compound & space group & theory & result & experiment \\
\hline
gold(I,III) chloride & P-1 & r²SCAN+rVV10 & shear modulus 5.1 GPa; Young's modulus 14.2 GPa; Poisson ratio 0.38; density 6.00 g/cm³; hydrostatic bulk modulus 18.0 GPa; universal anisotropy index 5.9 & AuCl2 (phase not stated): density = 5.1 g/cm³ (288 to 298 K) \\
TlCuFe2Se2S2 & Ccc2 & r2SCAN & shear modulus 10 GPa; Young's modulus 26 GPa & - \\
Pt3Cu3Ga2 & Pmmm & r2SCAN & shear modulus 69.4 GPa; Young's modulus 186 GPa; Poisson ratio 0.34; density 14 g/cm³; hydrostatic bulk modulus 194 GPa; universal anisotropy index 0.37 & - \\
Sc2OH4 & R3m & r2SCAN & shear modulus 66 GPa; Young's modulus 160 GPa & - \\
Hg2ZnO3 & Cmc2_1 & r2SCAN & shear modulus 8.8 GPa; Young's modulus 25.6 GPa; Poisson ratio 0.46; density 9.26 g/cm³; hydrostatic bulk modulus 105 GPa; universal anisotropy index 7.5 & - \\
Cd2Ge2Sb3P & C2 & r²SCAN+rVV10 & shear modulus 26 GPa; Young's modulus 67 GPa & - \\
MnGe & P6/mmm & r2SCAN & shear modulus 84.4 GPa; Young's modulus 207 GPa; Poisson ratio 0.23; density 6.96 g/cm³; hydrostatic bulk modulus 127 GPa; universal anisotropy index 0.22 & MnGe (cubic B20, P213): bulk modulus = 106 GPa (powder, neutron diffraction under pressure) \\
LaMgCu2Si2 & P-3m1 & r2SCAN & shear modulus 62.9 GPa; Young's modulus 154 GPa; Poisson ratio 0.23; density 5.40 g/cm³; hydrostatic bulk modulus 93.3 GPa; universal anisotropy index 0.43 & - \\